{"formula": "InGaAlP3", "sg": "Imm2", "xc": "GFN1-xTB (tight binding)", "lowest optical phonon at the zone centre (negative if imaginary) [cm⁻¹]": 66.52}
{"formula": "HgZrTeO₆", "sg": "P312", "xc": "DFT (r2SCAN)", "calculated band gap [eV]": 1.62}
{"formula": "Mn2SiSe4", "sg": "Pnma", "xc": "r²SCAN+rVV10", "density [g/cm³]": 4.78, "energy above competing phases [meV/atom]": -1, "cohesive energy [eV/atom]": 3.97, "measured": "density 4.66 g/cm³ (orthorhombic, X-ray density)"}
{"formula": "ScU₃O₆(OH)₆", "sg": "R3̄", "xc": "r²SCAN+U", "net moment [μB/atom]": 0.00}
{"formula": "Mn2Hg15O3", "sg": "P1", "xc": "DFT (r2SCAN)", "density [g/cm³]": 11.84, "cohesive energy [eV/atom]": 1.57, "states at Fermi level [per eV per atom]": 0.253}
{"formula": "EuPO₃", "sg": "P3̄m1", "xc": "r²SCAN+rVV10", "density [g/cm³]": 5.59, "energy above competing phases [meV/atom]": 181, "cohesive energy [eV/atom]": 5.69}
{"formula": "SrHg2Cd", "sg": "Fm-3m", "case": "wavelength: 633, thickness: 10", "xc": "DFT-PBEsol", "least plasma energy over polarisations [eV]": 6.25, "reflectance at 633 nm [%]": 79, "plasmonic quality −ε1/ε2 at 633 nm": 1.88, "lightness L*": 89, "redness a*": -5, "yellowness b*": 23}
{"formula": "YCu", "sg": "Pm-3m", "xc": "DFT-PBEsol", "bulk modulus [GPa]": 78, "measured": "bulk modulus 70.1 GPa (single crystal, from measured single-crystal elastic constants)"}
{"formula": "Ni₃Fe₂TeO₉", "sg": "P6₃cm", "xc": "DFT (r2SCAN)", "volume [Å³/atom]": 10.2}
{"formula": "ordered InSe₀.₅S₀.₅", "sg": "P3̄m1", "case": "nanosheet, 2L", "xc": "PBE+D3(BJ)", "cleavage energy [J/m2]": 0.29}
{"formula": "MgMnGe", "sg": "P4/nmm", "xc": "DFT (r2SCAN)", "bulk modulus [GPa]": 68}
{"formula": "BaPd₂PSb", "sg": "P4mm", "case": "(001) plane strained biaxially by -2%", "xc": "MACE-MPA-0 (machine-learned potential)", "energy relative to the unstrained cell [meV/atom]": 3.160, "mean in-plane stress, positive in tension [GPa]": -1.132}
{"formula": "Li2SnCl6", "sg": "P-31m", "xc": "r²SCANh", "volume [Å³/atom]": 21.4}
{"formula": "NdB₆", "sg": "Pm3̄m", "xc": "DFT-PBE", "remark": "4f moments left out", "net moment [μB/atom]": 0.00}
{"formula": "GaAl₂PSb₂", "sg": "P3m1", "xc": "PET-OMAD-S (machine-learned potential)", "energy of formation [eV/atom]": -0.21}
{"formula": "Lu2O3", "sg": "R-3c", "case": "temperature: 300", "xc": "DFT (r2SCAN)", "lattice thermal conductivity in its best direction at 300 K by the Boltzmann equation in r2SCAN [W/(m K)]": 15.38, "lattice thermal conductivity in its worst direction at 300 K by the Boltzmann equation in r2SCAN [W/(m K)]": 14.67, "ratio of the best direction's lattice thermal conductivity to the worst's at 300 K by the Boltzmann equation in r2SCAN": 1.05, "mean lattice thermal conductivity with one isotope of each element at 300 K by the Boltzmann equation in r2SCAN [W/(m K)]": 15.14, "mean width of the phonons, as a share of their frequency, in r2SCAN at 300 K [%]": 1.7, "share of the lattice thermal conductivity that is tunnelling between modes at 300 K by the Boltzmann equation in r2SCAN [%]": 2}